Simulation summary

We ran r²SCAN on Ra2GeF8 (C2/m) and found that its field gradient Vzz (Ra) is -28.4 ×10²¹ V/m², its field gradient's asymmetry (Ra) is 0.53, its field gradient Vzz (Ge) is 1.62 ×10²¹ V/m², its field gradient's asymmetry (Ge) is 0.60, its quadrupole coupling size (Ge) is 7.68 MHz and its highest NQR line (Ge) is 1.24 MHz. When copper on the indium site (Cu_In) in In2Cu2TeS3 (C2) (in the growth that favours it most) is calculated with r2SCAN with HSE06 band edges (remark: further charges may be stable), the formation energy with Fermi level at valence band top (charge -2) is 2.07 eV. We ran r²SCAN on CaAl2O4 (monocalcium aluminate) (P2_1) and found that its electron Frohlich coupling is 2.61, its electron polaron binding is 163 meV, its electron polaron mass is 0.76 m_e, its hole Frohlich coupling is 7.71 and its mean longitudinal polar phonon is 60 meV. We ran HSE06 on substitutional S on the Si site at the Ti5Si3(10-11)/Si(001) interface (1.69×10¹⁴ per cm²) (remark: another sort of site lies lower; the contact is strongly strained; a lone dopant may differ; an idealized interface; the same calculation in r2SCAN failed its lab check) and found that its segregation energy (from the interior of Ti5Si3) is -0.46 eV. When C4H5NO3 (P2_12_12_1) is calculated with HSE06, the calculated band gap is 5.82 eV. When Au5Sc (Cmmm) is calculated with r²SCAN, the interband ε2 (0.5 eV) is 53, the interband ε2 (0.75 eV) is 42, the interband ε2 (1 eV) is 31, the interband ε2 (1.25 eV) is 23, the interband ε2 (1.5 eV) is 20 and the interband ε2 (2 eV) is 12. We ran r²SCAN on Be2MgN2 (P-3m1) and found that its energy above hull is 0.0 meV/atom, its cohesive energy is 4.99 eV/atom and its density is 3.09 g/cm³. We ran WC on Ti3SrBa2O9 (Cm) (remark: doubtful: it includes the strain energy of another functional's geometry) and found that its formation energy is -3.23 eV/atom. We ran PBEsol+DMFT on Co3Ni (R-3m) (+3% biaxial strain in the (0001) plane) and found that its largest lasting moment of a d shell in the paramagnet is 0.873 μB, its largest instantaneous moment of a d shell is 1.649 μB and its mass enhancement of the quasiparticles is 2.312. We ran r²SCAN on Sn2AlNi3 (P4/mmm) (at 2.5 GPa) and found that its reflectance at 589 nm is 53.23 %, its refractive index at 589 nm is 2.511, its extinction coefficient at 589 nm is 3.025, its refractive index at 193 nm is 1.317 and its extinction coefficient at 193 nm is 2.685. We ran r²SCAN on a (0001)-oriented surface of Cu4BaAs2 (R-3m) and found that its surface energy is 0.84 J/m2. When VAg3Se4 (P-43m) is calculated with r2SCAN+rVV10, the isochoric specific heat at 298 K is 0.274 J/(g K). We ran r²SCAN on Co2HoSi2 (I4/mmm) and found that its electron phonon coupling lambda is 0.18, its three lowest branches share of lambda is 28 %, its superconducting temperature without 4f moments is 0.00 K, its superconducting temperature anisotropic without 4f moments is 0.00 K, its Sommerfeld coefficient with phonon enhancement is 5.7 mJ/(K² mol of formula units) and its states of both spins at Fermi level is 0.41 per eV per atom. We ran r²SCAN on Au2Ca5Ge2 (Cmce) and found that its formation energy is -0.73 eV/atom. We ran r2SCAN+rVV10 with HSE06 band edges on Pd3P2S8 (0001) contacted by Pt (111) (remark: this method failed a lab check: a barrier's change between two metals on one substrate) and found that its electron barrier is 1.39 eV and its hole barrier is 1.14 eV. We ran GGA-PBEsol on α-cristobalite-like carbon dioxide and found that its elastic constant C44 is 194.1 GPa, its highest zone-centre vibration of the computed cell is 1242 cm⁻¹, its Poisson's ratio (Hill average) is 0.112, its longitudinal speed of sound in a polycrystal is 9.900 km/s, its transverse speed of sound in a polycrystal is 6.543 km/s and its elastic Debye temperature is 1086 K. In experiments on CO2 (Pa-3), the Poisson's ratio is 0.26 (80 K), the longitudinal speed of sound is 2.9 km/s (80 K, sound velocity measurement by Yamashita and Kato), the transverse speed of sound is 1.65 km/s (80 K, sound velocity measurement by Yamashita and Kato) and the Debye temperature is 151.8 K (calorimetric, low-temperature limit).